First-principles data

crystal & space group & system & measured & functional & remark & result \\
\hline
LaPtO3 & Pbcm & at 600 K & - & r²SCAN & - & lattice thermal conductivity within one 100 nm grain (a) 1.4 W/(m K); lattice thermal conductivity within one 100 nm grain (b) 1.8 W/(m K); lattice thermal conductivity within one 100 nm grain (c) 2.9 W/(m K) \\
Zr2Ir6B & Fm-3m & - & - & the RPA on formation and cohesion (on r2SCAN's orbitals) & - & cohesive energy by the RPA 7.62 eV per atom \\
Be$_2$MgTeO$_6$ & C2/c & - & - & r²SCAN & - & mean Bader basin volume (Mg) 4.7 Å³; mean Bader basin volume (Be) 1.4 Å³; mean Bader basin volume (Te) 8.7 Å³; mean Bader basin volume (O) 14.2 Å³ \\
gamma′-gallium monoselenide & R-3m & evaluated at temperature T = 600 K & - & r2SCAN+rVV10 & - & lattice thermal conductivity (a) 9.8 W/(m K); lattice thermal conductivity (b) 9.8 W/(m K); lattice thermal conductivity (c) 0.87 W/(m K) \\
C$_{15}$H$_{15}$Br$_2$Cu$_2$N$_3$O$_3$ & P-1 & - & - & r2SCAN+rVV10 & - & elastic constant (C44) 16.1 GPa; elastic constant (C55) 3.6 GPa; elastic constant (C66) 4.7 GPa; elastic constant (C14) 1.3 GPa; elastic constant (C15) -0.4 GPa; elastic constant (C16) -0.1 GPa \\
LiScBaSSe$_2$ & Cmcm & +2% equibiaxial strain in (100) & - & r²SCAN & - & longest distance from S to its first shell of neighbours 2.687 Å; strain normal to the (100) plane -1.121 % \\
MgCdTi2O6 & R3 & - & - & r²SCAN & - & mean electron mass 3.80 electron masses \\
W$_2$VTi & F-43m & - & - & rSCAN & - & density of states within about 0.2 eV of the Fermi level 1.279 states/eV per atom; mean Fermi velocity 4.506 10⁵ m/s \\
Rb2Tl2PbBr6 & C2/m & - & - & r2SCAN+rVV10 & - & electron density of states mass 0.62 m_e; effective density of conduction states at 300 K 1.2e+19 per cm³; distance to the next conduction band 0.45 eV; hole mass 1.4 m_e; hole density of states mass 3.4 m_e; effective density of valence states at 300 K 1.6e+20 per cm³ \\
URbOSe$_2$ & P2$_1$/m & - & - & r2SCAN+rVV10 & - & electrons per atom (filled shells, Rb 4p) 6.0; band centre from the valence band top (filled shells, Rb 4p) -10.13 eV; electrons per atom (filled shells, U 6d) 2.1; band centre from the valence band top (filled shells, U 6d) -3.07 eV; electrons per atom (filled shells, U 5f) 2.7; band centre from the valence band top (filled shells, U 5f) -1.25 eV \\
ZnCaAs & C2/m & - & - & r²SCAN & - & field gradient Vzz (Ca) -1.59 ×10²¹ V/m²; field gradient's asymmetry (Ca) 0.39; quadrupole coupling size (Ca) 1.56 MHz; highest NQR line (Ca) 0.330 MHz; field gradient Vzz (Zn) 4.47 ×10²¹ V/m²; field gradient's asymmetry (Zn) 0.98 \\
(010) cadmium germanium nitride surface & Pna2$_1$ & outermost layer N, subsurface CdGe & - & r²SCAN & - & filled surface states above valence top 0.20 eV; tensile surface stress averaged over directions -0.5 N/m \\
double perovskite strontium magnesium tungstate & I4/m & Mg-on-W antisite ($\mathrm{Mg_{W}}$) & - & r2SCAN with HSE06 band edges & further charges may be stable & transition level above valence band (-1/-2) 1.72 eV; transition level below conduction band (-1/-2) 2.74 eV; transition level above valence band (-3/-4) 2.26 eV; transition level below conduction band (-3/-4) 2.20 eV \\
Sr2CaPbTe4 & P2/m & - & - & LAK & doubtful: it includes the strain energy of another functional's geometry & energy of formation -1.49 eV per atom \\
DyAlO3 & Pnma & electrons & - & HSE & - & Seebeck coefficient at 900 K (doping 1e+18 per cm³) -730 μV/K; Seebeck coefficient at 900 K (doping 1e+19 per cm³) -532 μV/K; Seebeck coefficient at 900 K (doping 1e+20 per cm³) -335 μV/K; Seebeck coefficient at 900 K (doping 1e+21 per cm³) -152 μV/K \\
Hg$_3$Se$_2$Cl$_2$ & I2$_1$3 & - & - & r2SCAN and r2SCAN+rVV10 & - & static permittivity 14.2 \\
CrZr$_{10}$Sb$_5$ & I422 & - & - & r²SCAN & - & bulk modulus 115 GPa \\
PtZnF$_6$ & R-3 & In substitutional on Zn ($\mathrm{In_{Zn}}$), in the growth regime where the defect forms most readily & - & r2SCAN with HSE06 band edges & further charges may be stable & formation energy with Fermi level at valence band top (charge +1) -1.85 eV; formation energy with Fermi level at valence band top (charge 0) 0.66 eV \\
C$_{12}$H$_{22}$Se$_2$Si$_2$ & P-1 & - & volume 11.21 Å³/atom (200 K, diffraction) & r2SCAN+rVV10 & - & volume 10.6 Å³ per atom \\
CoBaGe$_2$ & Cmcm & - & - & r²SCAN & - & electrons per atom (filled shells, Ba 5p) 6.0; band centre from the Fermi level (filled shells, Ba 5p) -13.11 eV; electrons per atom (filled shells, Co 3d) 7.8; band centre from the Fermi level (filled shells, Co 3d) -1.99 eV; electrons per atom (filled shells, Ge 4s) 1.6; band centre from the Fermi level (filled shells, Ge 4s) -8.22 eV \\
SrZnB2O5 & C2 & - & - & r²SCAN & - & gap slope with pressure 54.6 meV/GPa; calculated gap slope with log volume -3.46 eV; calculated least direct gap slope with log volume -3.41 eV; hydrostatic bulk modulus 63.3 GPa \\
N$_2$SeS$_2$O$_2$ & C2/c & - & - & r²SCAN & - & electronic permittivity by r2SCAN 3.88 \\
magnesium metagermanate & P2$_1$/m & - & MgGeO3 (ilmenite, R-3): density 4.97 g/cm³ & r2SCAN+rVV10 & - & energy above hull 68 meV/atom; cohesive energy 5.23 eV/atom; density 4.06 g/cm³ \\
Pt$_2$BaGe$_2$ & I4/mmm & - & - & r²SCAN & - & permittivity at 633 nm (ε1) -7.5; permittivity at 633 nm (ε2) 12 \\
α-tricadmium diarsenide & I4$_1$/acd & - & volume 25.36 Å³/atom (100 K, diffraction) & PBE+D3 & - & volume 25.6 Å³ per atom \\
Zn$_8$Zr$_2$Sr$_2$Na & R3m & - & - & r2SCAN+rVV10 & - & bulk modulus 38 GPa \\
C4Cl3CoO4Si & R3 & - & - & r2SCAN+D3(BJ) & - & volume 18.8 Å³ per atom \\
InMg$_2$SbO$_6$ & R3 & electron carriers & - & r2SCAN + SOC & - & Seebeck coefficient at 600 K (doping 1e+18 per cm³) -442 μV/K; Seebeck coefficient at 600 K (doping 1e+19 per cm³) -249 μV/K; Seebeck coefficient at 600 K (doping 1e+20 per cm³) -91 μV/K \\
ZnFe$_2$Sc$_6$ & Immm & - & - & r²SCAN & - & magnetisation 0.12 T; spin polarisation at Fermi level -15 % \\
CsLiUCl6 & P312 & - & - & HSE & - & calculated least direct gap 3.30 eV \\
YbGeF$_7$ & P2$_1$ & - & - & r²SCAN & - & nearest neighbours (Ge–F) 1.79 Å; nearest neighbours (Yb–F) 2.12 Å \\
OF2 & Pnma & - & - & r2SCAN+rVV10 & - & hole mass (along b) 2.6 m_e; hole mass (along a) 13 m_e; hole mass (along c) 16 m_e \\